Simulation summary

B2 Mo3 (space group P4/mbm, tetragonal) by r2SCAN → N_4d(EF) of Mo in states/(eV·Mo atom) 0.69, N_2p(EF) of B in states/(eV·B atom) 0.098
C7H8O5 (space group C2/c, monoclinic) by r²SCAN + SOC → spin-splitting energy ΔE (VB) 0.00 meV, valence-band spin-splitting strength αv 0.00 eV Å, conduction-band spin splitting 0.00 meV, conduction-band spin-splitting constant α 0.00 eV Å
Cl6 In1 Pu2 (space group P-31m, trigonal) by r²SCAN+U → energy above the convex hull 118 meV/atom, theoretical density 4.39 g/cc
Ru (space group R-3m, rhombohedral) by r2SCAN → electronic density of states at the Fermi level N(EF) 0.82 per eV per atom
Si2 Ti1 W2 Zr1 (space group I4mm, tetragonal) by HSE06 → density of states within about 0.2 eV of the Fermi energy 0.354 states/eV per atom
Ga3TeSeS (space group Cm), sheet, 1 layer by r²SCAN+D3(BJ) → energy of cleavage 0.25 J/m²
Cmcm Fe3Al2Si4 (010)/I4/m Ti5Se4 (100) stack by r²SCAN+rVV10 → separation work 2.16 J/m², minimum atom–atom distance between film and substrate 2.28 Å, contact potential Vc 0.694 eV
Ag1 Ba3 Cu1 (space group C2/m, monoclinic) by r²SCAN+rVV10 → electronic density of states at the Fermi level N(EF) 0.81 per eV per atom
Bi1 S1 Se1 Tl1 (space group R3m, rhombohedral) by r²SCAN+rVV10 shifted to the HSE06 gap → zero-frequency electronic refractive index 3.83, clamped-ion dielectric permittivity ε(∞) 14.6, refractive index at 589 nm 4.82, Δn (long-wavelength limit) 0.072, birefringence Δn at 589 nm 0.054, photon energy at which the direct absorption coefficient reaches 1 μm⁻¹ 1.09 eV
Al1 As1 Ga6 Sb6 (space group Imm2, orthorhombic), -0.5% uniaxial strain along [100] by HISS+SOC → calculated band-gap energy 1.10 eV
Ba1 Ca1 Te2 (space group R-3m, rhombohedral), electrons by r²SCAN + SOC → Seebeck coefficient at 600 K and a carrier concentration of 1e+18 cm⁻³ -579 μV K⁻¹, Seebeck coefficient at 600 K and a carrier concentration of 1e+19 cm⁻³ -382 μV K⁻¹, Seebeck coefficient at 600 K and a carrier concentration of 1e+20 cm⁻³ -193 μV K⁻¹, Seebeck coefficient at 600 K and a carrier concentration of 1e+21 cm⁻³ -60 μV K⁻¹
SrHoSi4N7 (space group P63mc) by r2SCAN → shortest Si–N bond length 1.70 Å, shortest Ho–N bond length 2.29 Å, shortest Sr–N bond length 2.93 Å
Ba4 Cl1 I1 N2 (space group R-3m, rhombohedral) by r²SCAN + SOC → spin-splitting energy ΔE (VB) 0.00 meV, valence-band spin-splitting strength αv 0.00 eV Å, conduction-band spin splitting 0.00 meV, conduction-band spin-splitting constant α 0.00 eV Å
Mg0.125Cd0.25Zn0.625O/ZnO heterojunction, (0001) orientation, at the in-plane lattice constant of ZnO by HSE06 + SOC → conduction band offset of ZnO with respect to Mg0.125Cd0.25Zn0.625O 0.390 eV, calculated Eg(Mg0.125Cd0.25Zn0.625O) 2.053 eV, calculated Eg(ZnO) 2.472 eV
ScAl2Si (space group I4/mmm) by HISS+SOC → lowest optical-branch frequency at the BZ center (negative for an imaginary mode) 91.83 1/cm
BaZrO3 (space group I4/mcm), Zr on Ba's site, in the growth that favours it most by r²SCAN with HSE06 band edges (remark: further charges may be stable) → formation energy (EF = Eg/2) -0.80 eV
Lu2 Pt1 (space group Pnma, orthorhombic) by r2SCAN → shortest Lu–Pt bond length 2.77 Å
Ba1 Cu1 Sc1 Te3 (space group Cmcm, orthorhombic), holes by r²SCAN + SOC (remark: The undoped crystal's own electrons and holes change the coefficient by 10 μV/K or more up to 10¹⁹ per cm³ at 600 K and up to 10¹⁹ at 900 K, and the second set's often at heavier doping and lower temperature too. Those values hang on the gap, and on giving electrons and holes the same relaxation time. r2SCAN usually makes a gap too narrow. HSE06 gives these bands a gap of 0.60 eV) → max. power factor/τ (T = 300 K) 3.3 ×10¹⁰ W/(m K² s), max. power factor/τ (T = 600 K) 11 ×10¹⁰ W/(m K² s), max. power factor/τ (T = 900 K) 19 ×10¹⁰ W/(m K² s)
La1 Nb1 O4 (space group P21/c, monoclinic) by HSE06 → calculated direct band gap 4.88 eV [measured: La1 Nb1 O4 (monoclinic fergusonite, C2/c): band gap = 4.35 eV (powder, UV-vis diffuse reflectance)]
Ca5 P6 Sn2 (space group Pbam, orthorhombic) by r2SCAN → average volume per atom 23.9 Å3/atom
Ca3 Cu2 Mg2 Sb4 (space group P-3m1, trigonal) by r²SCAN+rVV10 → electron DOS mass mde 1.3 m_e, Nc at 300 K 3.7e+19 cm⁻³, energy separation between the two lowest conduction bands 0.18 eV, hole effective mass mp* 0.22 m_e, DOS effective mass m*_DOS (holes) 0.52 m_e, VB effective density of states at 300 K 9.4e+18 cm⁻³
Mn1 P1 Ti1 (space group Pnma, orthorhombic), double counting: fixed, bands: pbesol, kelvin: 600 by PBEsol+DMFT at 600 K with a fixed double counting, paramagnetic → charge gap of the paramagnetic DMFT solution 0.0 eV, largest PM-state long-lived site magnetic moment along one axis calculated with DMFT 1.52 Bohr magnetons, max. local √⟨m_z²⟩ (DMFT) 2.37 Bohr magnetons
W4FeB4 (space group Amm2) by r2SCAN → total magnetic moment per atom 0.00 Bohr magnetons per atom
(110)-oriented cubic CaZrF6 surface, 12.0 Å film by LDA → surface ionization potential (IP) 9.06 eV
(001)-oriented Ga4 O8 Ti1 surface (space group C2/m, monoclinic), outermost layer O, subsurface Ga, from the bulk band edges by r2SCAN → surface electron affinity 5.55 eV
Bi1 Sb3 Te6 (space group Cm, monoclinic) by r²SCAN+rVV10 and r²SCAN → square of the largest thickness-shear coupling factor k 0.2 %, thin-film piezo coefficient e31f (max.) 0.27 C m⁻², maximum harvesting FOM (e31,f)²/(ε_0ε_r) 0.1 GPa
Sr3Cr2HfO9 (space group C2) by r²SCAN+U → absolute value of the spin moment μS at the Cr site (SOC included) 1.64 Bohr magnetons
Sn3Ge (space group P-4m2) by r2SCAN → vibrational Helmholtz energy A_vib at 50 K 24 meV/atom, vibrational Helmholtz energy A_vib at 100 K 18 meV/atom, vibrational Helmholtz energy A_vib at 200 K -8 meV/atom, vibrational Helmholtz energy A_vib at 298 K -44 meV/atom, vibrational Helmholtz energy A_vib at 600 K -200 meV/atom, vibrational Helmholtz energy A_vib at 1000 K -467 meV/atom
orthorhombic Bi2SiO5 (space group Cmc21, orthorhombic), holes by r²SCAN + SOC → max. power factor/τ (T = 300 K) 7.5 ×10¹⁰ W/(m K² s), max. power factor/τ (T = 600 K) 17 ×10¹⁰ W/(m K² s), max. power factor/τ (T = 900 K) 23 ×10¹⁰ W/(m K² s)
Fe4 Ni3 V1 (space group Immm, orthorhombic) by r2SCAN → mean Bader charge on vanadium atoms 1.01 e, mean Bader charge on iron atoms 0.13 e, mean Bader charge on nickel atoms -0.51 e
zinc-blende GaAs (space group F-43m, cubic), defect pair of In replacing Ga and a vacant As site (In_Ga–Va_As) by HSE06 (remark: shallow levels aren't counted) → max. stable charge state 1 e, lowest stable net charge -2 e
La4 Pd2 Sn5 (space group C2/m, monoclinic) by r2SCAN → calculated band-gap energy 0.00 eV